First-principles data

| Formula | Space group | Case | Functional | Remark | Result | experiment |
|---|---|---|---|---|---|---|
| TiGeO4 | Cmmm | titanium on the germanium site, in the growth that favours it most | r2SCAN with HSE06 band edges | - | E_form at the VBM (q = +1) 0.21 eV; E_form at the VBM (q = 0) 0.29 eV | - |
| Pd2P2O7 | C2/c | - | DFT (r2SCAN) | - | static dielectric constant ε0 6.3 | - |
| MoCeO4Cl | Pc | - | B3LYP | - | mean atomic volume 16.5 Å^3/atom | volume = 15.71 Å³/atom (297 K, diffraction) |
| γ-UO3 | I41/amd | - | r2SCAN shifted to the HSE06 gap | - | long-wavelength refractive index 2.09; optical dielectric constant 4.36; refractive index at 589 nm 2.15; birefringence Δn at long wavelengths 0.000; Δn at 589 nm 0.004; Abbe value 22 | - |
| tellurobismuthite (Bi2Te3) | - | - | revTPSS | - | G_iso 16.3 GPa; aggregate Young's modulus 39.9 GPa; isotropic transverse contraction ratio 0.225; C11 60.9 GPa; C12 15.8 GPa; C13 14.7 GPa | shear modulus = 18 GPa (polycrystal, 300 K, resonant ultrasound), Young's modulus = 47 GPa (polycrystal, 300 K, resonant ultrasound), C11 = 68.5 GPa (280 K, ultrasound), C12 = 21.8 GPa (280 K, ultrasound), C13 = 27.04 GPa (single crystal, 300 K, sound velocity) |
| TaTe4I | P-1 | - | r2SCAN+rVV10 | - | E_hull 0.0 meV/atom; cohesive energy 3.62 eV/atom; mass per unit volume 6.93 g/cc; formation energy per atom including spin-orbit coupling -0.310 eV/atom | - |
| NbLiO3 | Amm2 | - | DFT (r2SCAN) | - | effective mass of electrons 0.57 m_e | - |
| Sr3Gd4O9 | R3 | at 300 K | DFT (r2SCAN) | - | lattice thermal conductivity κL in the a direction 2.1 W/m-K; lattice contribution to the b-axis thermal conductivity 2.1 W/m-K; lattice thermal conductivity along the c axis 2.0 W/m-K | - |
| AlPtRhMn(110) | F-43m | 4.3 Å film | DFT (r2SCAN) | - | mean density of states in a window of roughly ±0.2 eV centred on EF 0.400 states/eV per atom; spin polarization near the Fermi level 5.24 %; highest spin magnetic moment among all atomic sites 4.198 μB | - |
| WTeO6 | Cmmm | -0.8% biaxial strain in the (100) plane | DFT (r2SCAN) | - | theoretical direct band gap 1.823 eV | - |
| YMg11Ni | C2/m | - | DFT (r2SCAN) | - | mean atomic volume 21.7 Å^3/atom | - |
| wurtz-stannite GaCd2AgSe4 | - | - | r2SCAN+SOC | The undoped crystal's own electrons and holes change the coefficient by 10 μV/K or more up to 10¹⁸ per cm³ at 900 K, and the second set's often at heavier doping and lower temperature too. Those values hang on the gap, and on giving electrons and holes the same relaxation time. r2SCAN usually makes a gap too narrow. HSE06 gives these bands a gap of 1.46 eV | intrinsic σ/τ along the a axis at 600 K 0.00031 ×10¹⁸ per Ω m s; intrinsic σ/τ along the a axis at 900 K 0.014 ×10¹⁸ per Ω m s; intrinsic electrical conductivity in the b direction divided by the relaxation time at 600 K 0.00035 ×10¹⁸ per Ω m s; intrinsic electrical conductivity in the b direction divided by the relaxation time at 900 K 0.015 ×10¹⁸ per Ω m s; intrinsic σ/τ along c at 600 K 0.00035 ×10¹⁸ per Ω m s; intrinsic σ/τ along c at 900 K 0.015 ×10¹⁸ per Ω m s | - |